Calculated properties

We ran optB88-vdW on a CuInSSe(010) slab [Cc] (film 12.2 angstroms in thickness) and found that its surface ionization energy is 5.17 eV. When rock-salt lead monotelluride is calculated with DFT (LDA) (remark: without LO-TO splitting), the top optical phonon is 48 cm-1. Measurements on it find a highest zone-centre phonon of 18 cm⁻¹ (rock salt, 5 K, optical spectroscopy). We ran DFT-PBEsol on GaB2N2P [I-4m2] (remark: without LO-TO splitting) and found that its top optical phonon is 927 cm-1. When NaPaO₃ [R-3] is calculated with DFT-PBEsol, the density is 6.39 g/cm³. We ran WC on Mg₂Si (dimagnesium silicide) [Fm-3m] (-0.8% uniaxial deformation along [111]) and found that its volume is 21.0 Å³/atom. Experiment gives unstrained Mg2Si (Fm-3m) a volume of 21.22 Å³/atom (diffraction). We ran r²SCAN, for the best-conducting or the mean polarisation on LaOs₂Si₂ [I4/mmm] (wavelength: 633, thickness: 10) and found that its energy of the lowest plasmon for the best-conducting or the mean polarisation is 16.52 eV. We ran DFT (LDA) on zinc-blende copper monobromide and found that its hole mass (harmonic mean over directions) is 0.331 m_e. When it is measured, the hole mass is 1.4 m_e. We ran DFT-PBEsol on Li2PbSn2 [Cmmm] (compare: mixture) and found that its volume in PBEsol is 22.18 Å³ per atom and its formation energy in PBEsol is -0.241 eV per atom. When Cu2ZnSiTe4 [Pm] is calculated with r²SCAN+rVV10, the calculated band gap is 0.00 eV. As measured, Cu2ZnSiTe4 (stannite, I-42m) has a band gap of 1.47 eV (300 K, direct). We ran DFT (r2SCAN) on Rb₂O₂ (dirubidium peroxide) [I4₁/amd] and found that its density is 3.02 g/cm³, its energy above competing phases is 131 meV/atom and its cohesive energy is 2.79 eV/atom. When Rb2O2 (Immm) is measured, the density is 3.65 g/cm³ (273 K). We ran DFT (r2SCAN) on SrBi₅ [P4/mmm] and found that its density is 9.38 g/cm³, its energy above competing phases is 103 meV/atom, its cohesive energy is 2.45 eV/atom and its states at Fermi level is 0.67 per eV per atom. When L10 AgPd is calculated with DFT-PBEsol, the density is 11.47 g/cm³, the mean distance to the nearest neighbour is 2.782 Å, the mean distance from Ag to its 12 nearest neighbours is 2.799 Å and the mean distance from Pd to its 12 nearest neighbours is 2.799 Å. When GdZnGe [P63/mmc] is calculated with DFT (r2SCAN), the density is 7.94 g/cm³, the cohesive energy is 3.87 eV/atom and the states at Fermi level is 0.19 per eV per atom. When ordered Sn₀.₇₅Si₀.₂₅O₂ [Cmmm] is calculated with DFT (LDA), the volume is 10.9 Å³/atom. We ran r²SCAN+rVV10 on LiTl₃Cl₆ [R-3] and found that its calculated band gap is 2.02 eV. We ran r²SCAN+rVV10 on RbMn₂AlO₆ [P2/m] and found that its density is 3.81 g/cm³, its energy above competing phases is 14 meV/atom and its cohesive energy is 5.29 eV/atom. We ran r²SCAN0 on tetragonal rubidium calcium trifluoride and found that its net moment is 0.00 μB/atom. When wurtzite InP [P63mc] is calculated with hybrid DFT (HSE06), the calculated smallest direct gap is 1.529 eV. In experiments on InP (P63mc), the band gap is 1.42 eV (nanostructure, 300 K, photoluminescence). We ran DD-r²SCANH on BeP2O6 [Fdd2] and found that its excess of the least direct gap over the band gap by DD-r2SCANH is 0.00 eV. We ran r²SCAN+rVV10 on HfSnTe₄ [Cmc2₁] and found that its energy of formation is -0.57 eV/atom. When TlPb4CuTe5 [I-4] is calculated with hybrid DFT (HSE06), the calculated least direct gap is 1.14 eV. We ran DFT (r2SCAN) on TiVB₂ [Amm2] and found that its energy of formation is -0.89 eV/atom. When Al2PSb [R3m] is calculated with DFT-PBEsol, the calculated band gap is 0.29 eV. We ran DFT (r2SCAN) on LiCaCo₂B₂ [Cmmm] and found that its energy of formation is -0.07 eV/atom.